{"compound": "C22H18O6", "space_group": "C2", "method": "r2SCAN+rVV10", "E_above_hull [meV per atom]": 242, "cohesive energy (E_coh) [eV per atom]": 5.19, "ρ [g/cm^3]": 1.53}
{"compound": "CuAuIn2S4", "space_group": "Fmm2", "method": "r2SCAN", "E_above_hull [meV per atom]": 51, "cohesive energy (E_coh) [eV per atom]": 3.53, "ρ [g/cm^3]": 5.62, "formation energy with SOC [eV per atom]": -0.530}
{"compound": "monoclinic CeP5", "space_group": "P2_1/m", "method": "r2SCAN", "E_above_hull [meV per atom]": 0.0, "cohesive energy (E_coh) [eV per atom]": 4.14, "ρ [g/cm^3]": 3.86}
{"compound": "Tl3Ca2USe6", "space_group": "C2/m", "method": "r2SCAN+rVV10", "E_above_hull [meV per atom]": 0.0, "cohesive energy (E_coh) [eV per atom]": 4.19, "ρ [g/cm^3]": 6.73, "formation energy with SOC [eV per atom]": -1.353}
{"compound": "rhombohedral chromium(III) sulfide (Cr2S3)", "space_group": "R-3m", "method": "r2SCAN+rVV10", "E_above_hull [meV per atom]": 105, "cohesive energy (E_coh) [eV per atom]": 4.30, "ρ [g/cm^3]": 3.54, "experiment": "Cr2S3 (phase not stated): cohesive energy = 4.05 eV per atom (heats of formation), density = 3.77 g/cm³ (292 K)"}
{"compound": "monoclinic P2Te4O13", "space_group": "P2_1/c", "method": "r2SCAN+rVV10", "E_above_hull [meV per atom]": 0.0, "cohesive energy (E_coh) [eV per atom]": 4.45, "ρ [g/cm^3]": 4.99, "formation energy with SOC [eV per atom]": -1.583, "experiment": "density = 4.9 g/cm³ (measured density); Te8O10(PO4)4 (phase not stated): formation enthalpy = -5844 kJ/mol (298 K)"}
{"compound": "trigonal Al2Tl2Sb2O7", "space_group": "P-3m1", "method": "r2SCAN", "E_above_hull [meV per atom]": 12, "cohesive energy (E_coh) [eV per atom]": 4.79, "ρ [g/cm^3]": 5.82, "formation energy with SOC [eV per atom]": -1.966}
{"compound": "monoclinic C13H12F2N2O4", "space_group": "Pc", "method": "r2SCAN+rVV10", "E_above_hull [meV per atom]": 232, "cohesive energy (E_coh) [eV per atom]": 5.02, "ρ [g/cm^3]": 1.65}
{"compound": "triclinic manganese(III) phosphate (MnPO4)", "space_group": "P-1", "method": "r2SCAN+U", "E_above_hull [meV per atom]": 40, "ρ [g/cm^3]": 3.37, "experiment": "MnPO4 (purpurite, Pnma): density = 3.4 g/cm³"}
{"compound": "orthorhombic NiY2BaO5", "space_group": "Immm", "method": "r2SCAN+U", "E_above_hull [meV per atom]": 9, "ρ [g/cm^3]": 6.11}
{"compound": "cubic Ba2TlSbO6", "space_group": "Fm-3m", "method": "r2SCAN", "E_above_hull [meV per atom]": 5, "cohesive energy (E_coh) [eV per atom]": 4.68, "ρ [g/cm^3]": 7.75, "formation energy with SOC [eV per atom]": -2.093}
{"compound": "Fe2TiO4", "space_group": "C2/c", "method": "r2SCAN+U", "remark": "One structure of this formula that might lie lower, Fe2TiO4 (from the Materials Project, space group Cm, with 56 atoms in its primitive cell), went uncalculated, so the energy above the hull may be too low", "E_above_hull [meV per atom]": 20}
{"compound": "tetragonal magnesium arsenide (Mg3As2)", "space_group": "P4_2/nmc", "method": "r2SCAN", "E_above_hull [meV per atom]": 18, "cohesive energy (E_coh) [eV per atom]": 2.95, "ρ [g/cm^3]": 3.12, "experiment": "Mg3As2 (phase not stated): density = 3.148 g/cm³ (298 K)"}
{"compound": "tetragonal BaCoCm2S5", "space_group": "I4/mcm", "method": "r2SCAN", "E_above_hull [meV per atom]": 20, "cohesive energy (E_coh) [eV per atom]": 5.16, "ρ [g/cm^3]": 6.93, "net magnetic moment [μB per formula unit]": 0.00, "formation energy with SOC [eV per atom]": -1.916}
{"compound": "monoclinic Bi2IrRhZr2", "space_group": "Pm", "method": "r2SCAN", "E_above_hull [meV per atom]": 0.0, "cohesive energy (E_coh) [eV per atom]": 5.56, "ρ [g/cm^3]": 11.21, "formation energy with SOC [eV per atom]": -0.757}
{"compound": "monoclinic SnPb2Sr3Se6", "space_group": "C2/m", "method": "r2SCAN+rVV10", "E_above_hull [meV per atom]": 42, "cohesive energy (E_coh) [eV per atom]": 4.10, "ρ [g/cm^3]": 5.94, "formation energy with SOC [eV per atom]": -1.416}
{"compound": "Zn2TeSe", "space_group": "P-4m2", "method": "r2SCAN+rVV10", "E_above_hull [meV per atom]": 25, "cohesive energy (E_coh) [eV per atom]": 2.80, "ρ [g/cm^3]": 5.56, "formation energy with SOC [eV per atom]": -0.651}
{"compound": "triclinic U3K2Te4O18", "space_group": "P-1", "method": "r2SCAN", "E_above_hull [meV per atom]": 0.0, "cohesive energy (E_coh) [eV per atom]": 5.15, "ρ [g/cm^3]": 6.10, "formation energy with SOC [eV per atom]": -2.252}
{"compound": "monoclinic C5H6N2O3", "space_group": "P2_1/c", "method": "r2SCAN+rVV10", "E_above_hull [meV per atom]": 264, "cohesive energy (E_coh) [eV per atom]": 4.80, "ρ [g/cm^3]": 1.63}
{"compound": "triclinic TcCu2TlCl8", "space_group": "P-1", "method": "r2SCAN+U+rVV10", "E_above_hull [meV per atom]": 52, "ρ [g/cm^3]": 4.04, "formation energy with SOC [eV per atom]": -0.883}
{"compound": "K2LiNp3S8", "space_group": "P1", "method": "r2SCAN+rVV10", "E_above_hull [meV per atom]": 106, "cohesive energy (E_coh) [eV per atom]": 4.68, "ρ [g/cm^3]": 4.17, "formation energy with SOC [eV per atom]": -1.628}
{"compound": "orthorhombic Tl2Ca4O9C", "space_group": "Imm2", "method": "r2SCAN", "E_above_hull [meV per atom]": 6, "cohesive energy (E_coh) [eV per atom]": 5.07, "ρ [g/cm^3]": 5.73, "formation energy with SOC [eV per atom]": -2.209}
{"compound": "Li2CrV(P2O7)2", "space_group": "P1", "method": "r2SCAN+U", "E_above_hull [meV per atom]": 0.0, "ρ [g/cm^3]": 3.02}
{"compound": "orthorhombic VMg2LaN4", "space_group": "Pmn2_1", "method": "r2SCAN", "E_above_hull [meV per atom]": 0.0, "cohesive energy (E_coh) [eV per atom]": 5.18, "ρ [g/cm^3]": 4.36}
{"compound": "LaBi3Fe4O12", "space_group": "Pm", "method": "r2SCAN+U", "E_above_hull [meV per atom]": 21, "ρ [g/cm^3]": 8.11, "formation energy with SOC [eV per atom]": -1.769}
{"compound": "triclinic NbOTe4Cl4", "space_group": "P-1", "method": "r2SCAN+rVV10", "E_above_hull [meV per atom]": 4, "cohesive energy (E_coh) [eV per atom]": 3.58, "ρ [g/cm^3]": 4.37, "formation energy with SOC [eV per atom]": -1.094}
{"compound": "trigonal Tl2GeAs2S6", "space_group": "P-3", "method": "r2SCAN+rVV10", "E_above_hull [meV per atom]": 33, "cohesive energy (E_coh) [eV per atom]": 3.36, "ρ [g/cm^3]": 5.23, "formation energy with SOC [eV per atom]": -0.294}
{"compound": "Th(C2O4)2·4H2O", "space_group": "C2/c", "method": "r2SCAN+rVV10", "E_above_hull [meV per atom]": 52, "cohesive energy (E_coh) [eV per atom]": 5.10, "ρ [g/cm^3]": 3.17, "formation energy with SOC [eV per atom]": -1.498}
{"compound": "monoclinic Li3GdB2O6", "space_group": "P2_1/c", "method": "r2SCAN", "E_above_hull [meV per atom]": 0.0, "cohesive energy (E_coh) [eV per atom]": 5.98, "ρ [g/cm^3]": 3.92}
{"compound": "HgZnS2", "space_group": "Cm", "method": "r2SCAN", "E_above_hull [meV per atom]": 29, "cohesive energy (E_coh) [eV per atom]": 2.54, "ρ [g/cm^3]": 6.09, "formation energy with SOC [eV per atom]": -0.590}
{"compound": "monoclinic Ni2CuLi3O6", "space_group": "C2/m", "method": "r2SCAN+U", "E_above_hull [meV per atom]": 25, "ρ [g/cm^3]": 4.88}
{"compound": "triclinic C16H11BrCl2O2", "space_group": "P-1", "method": "r2SCAN+rVV10", "E_above_hull [meV per atom]": 262, "cohesive energy (E_coh) [eV per atom]": 5.06, "ρ [g/cm^3]": 1.77}